Calculated properties

When ditantalum nitride (10-10) (P-31m) on magnesium niobate (110) (Pbcn) is calculated with r²SCAN+rVV10 (remark: this method failed a lab check: work of separation), the work of separation is 2.52 J/m². We ran PBEsol on the (11-20) surface of MgCu2Se2 in R-3m (11.7 Å film) and found that its surface electron affinity is 4.27 eV. We ran r²SCAN on the Ac-Cu-Al compound AcCu2Al in R-3m and found that its plasma frequency is 4.86 eV, its rms Fermi velocity is 5.75 ×10⁵ m/s, its resistivity times mean free path is 13.7 ×10⁻¹⁶ Ω m², its lowest plasma frequency is 3.75 eV, its highest plasma frequency is 5.33 eV and its resistivity times mean free path along best axis is 12.4 ×10⁻¹⁶ Ω m². When SnAs2Po4 in R-3m is calculated with r²SCAN+rVV10, the electrons per atom (filled shells, As 4s) is 1.9, the band centre from the Fermi level (filled shells, As 4s) is -10.83 eV, the electrons per atom (filled shells, As 4p) is 3.2, the band centre from the Fermi level (filled shells, As 4p) is -3.78 eV, the electrons per atom (filled shells, Sn 5s) is 1.8 and the band centre from the Fermi level (filled shells, Sn 5s) is -6.65 eV. We ran r²SCAN+rVV10 on (SiO2)0.579(GeO2)0.328(Al2O3)0.093 glass (remark: a learned potential made the glass) and found that its density is 2.746 g/cm³, its Young's modulus is 63.169 GPa, its mean coordination of the cations is 4.039, its mean bond length is 1.679 Å and its formation energy is -2.588 eV/atom. When calcium manganese pyrophosphate in P-1 is calculated with r²SCAN+U, the isochoric specific heat at 298 K is 0.678 J/(g K). When BaSrLaHfO6 in Cm is calculated with MACE-MPA-0 (machine-learned potential), the highest zone-centre vibration of the computed cell is 647.3 cm⁻¹. When AlPTe3Se in P1 is calculated with PBEsol (remark: doubtful: the gap is so narrow that the bands may be inverted), the mean electron mass is 0.50 m_e. We ran r²SCAN on the Pr-Mn-Sn compound PrMn6Sn6 in Immm and found that its electrons per atom (filled shells, Sn 5p) is 3.0 and its band centre from the Fermi level (filled shells, Sn 5p) is -3.17 eV. We ran r²SCAN on SmPdSb2 in P4/nmm and found that its phonon energy below which half of the resistivity at 77 K lies is 8.5 meV. When Cu6Sn in P21/m is calculated with r²SCAN, the volume is 13.3 Å³/atom. When electron transport in SrYCuTeS2 in Cmcm is calculated with HSE06 with spin–orbit coupling, the highest power factor over relaxation time (300 K) is 4.6 ×10¹⁰ W/(m K² s), the highest power factor over relaxation time (600 K) is 12 ×10¹⁰ W/(m K² s) and the highest power factor over relaxation time (900 K) is 22 ×10¹⁰ W/(m K² s). We ran r²SCAN+U on chromium vanadium oxide (CrVO3) in R3c and found that its gap slope with pressure is -5.2 meV/GPa, its computed gap slope with log volume is 1.19 eV, its computed least direct gap slope with log volume is 1.08 eV, its log moment slope with log volume is 0.32 and its hydrostatic bulk modulus is 229 GPa. We ran r²SCAN on KBe2B3O7 in C2/c (at 300 kelvin) and found that its cubic forces at classical thermal displacements percent of harmonic is 13. We ran r²SCAN+rVV10 on copper carbodiimide in Cmcm and found that its vibrational free energy (50 K) is 101 meV/atom, its vibrational free energy (100 K) is 99 meV/atom, its vibrational free energy (200 K) is 90 meV/atom, its vibrational free energy (298 K) is 74 meV/atom, its vibrational free energy (600 K) is -6 meV/atom and its vibrational free energy (1000 K) is -163 meV/atom. We ran HSE06 on a (001)-oriented K2U3O8(IO3)4 surface in P-1 (outermost layer OI (out of O3I), subsurface 2 O (out of O3I) and I, from the bulk band edges) and found that its surface electron affinity is 2.52 eV. When amorphous Sn69Si23In8 oxide is calculated with r²SCAN+rVV10 (remark: a learned potential made the glass), the Cahill-Pohl minimum thermal conductivity at 300 K is 0.89 W/(m K), the Cahill-Pohl minimum thermal conductivity at high temperature is 0.98 W/(m K), the longitudinal speed of sound is 4.78 km/s and the transverse speed of sound is 2.53 km/s. We ran r²SCAN with spin–orbit coupling on strontium calcium telluride (SrCa2Te3) in Immm and found that its undoped Seebeck coefficient (a, 900 K) is -258 μV/K, its undoped Seebeck coefficient (b, 900 K) is -240 μV/K and its undoped Seebeck coefficient (c, 900 K) is -223 μV/K. When hole carriers in Er-Ag-Pb compound ErAgPb in P-62m is calculated with HSE06, the Seebeck coefficient at 900 K (doping 1e+18 per cm³) is -4 μV/K, the Seebeck coefficient at 900 K (doping 1e+19 per cm³) is -4 μV/K, the Seebeck coefficient at 900 K (doping 1e+20 per cm³) is 1 μV/K and the Seebeck coefficient at 900 K (doping 1e+21 per cm³) is 52 μV/K. When strontium osmium oxide (SrOsO5) in Cc is calculated with r²SCAN shifted to the HSE06 gap, the onset of direct absorption at 1 per μm is 3.03 eV, the computed onset above band gap is 0.20 eV, the onset of direct absorption at 10 per μm is 3.52 eV, the direct absorption at 589 nm is 0.00 per μm and the efficiency of an ideal solar cell 0.5 μm thick by direct absorption is 3.9 %. When SrLaFeRuO6 in Pc is calculated with r²SCAN+U (remark: Some of its fitted couplings may be false, so none of these values can be relied on), the mean spins with what they induce (Fe) is 5 μB and the mean spins with what they induce (Ru) is 2 μB. When C10H12N4O3 in P21 is calculated with r²SCAN+rVV10, the electrons per atom (filled shells, C 2p) is 2.6, the band centre from the valence band top (filled shells, C 2p) is -5.09 eV, the electrons per atom (filled shells, H 1s) is 0.7, the band centre from the valence band top (filled shells, H 1s) is -5.41 eV, the electrons per atom (filled shells, O 2p) is 4.7 and the band centre from the valence band top (filled shells, O 2p) is -3.11 eV. When MgScO(BO3) in Pmc2_1 is calculated with r²SCAN (remark: signs depend on the cell's orientation), the electrons' part of the Pockels coefficient (r33) is -0.73 pm/V, the electrons' part of the Pockels coefficient (r51) is 0.62 pm/V, the electrons' part of the Pockels coefficient (r42) is -0.20 pm/V, the electrons' part of the Pockels coefficient (r13) is 0.62 pm/V and the electrons' part of the Pockels coefficient (r23) is -0.19 pm/V. We ran r²SCAN on sodium silver fluoride (Na6AgF12) in R-3 and found that its field gradient Vzz (Na) is 0.97 ×10²¹ V/m², its field gradient's asymmetry (Na) is 0.12, its quadrupole coupling size (Na) is 2.43 MHz, its highest NQR line (Na) is 1.22 MHz, its field gradient Vzz (Ag) is 0.55 ×10²¹ V/m² and its field gradient's asymmetry (Ag) is 0.00. We ran r²SCAN on vanadium boride (V5B6) in Cmmm and found that its highest phonon energy is 120 meV. We ran r²SCAN on dilute N_B in trinickel boride in Pnma and found that its heat of solution at saturation is 2.63 eV and its change of volume is 0.2 Å³ per solute atom. We ran HSE06 on strontium aluminum titanium oxide (Sr3Al2TiO9) in P-3m1 and found that its computed gap of one spin is 5.21 eV. When SnV2WO8 in Cmmm is calculated with r²SCAN+U, the net moment is 0.00 μB/atom. Measurements on InCl (P213) find a volume of 29.56 Å³/atom (diffraction). We ran r²SCAN+rVV10 on indium(I) chloride in Cmcm and found that its volume is 28.1 Å³/atom. When Zn9Ga4Te11 in Pm is calculated with r²SCAN+rVV10, the net moment is 0.00 μB/atom. When Gd4Si3S12 in R3c is calculated with r²SCAN, the mean on site force constant (Gd) is 109 N/m, the mean on site force constant (Si) is 306 N/m and the mean on site force constant (S) is 147 N/m. When CeHSe in P6_3/mmc is calculated with r²SCAN, the site moments (Ce) is 0.93 μB.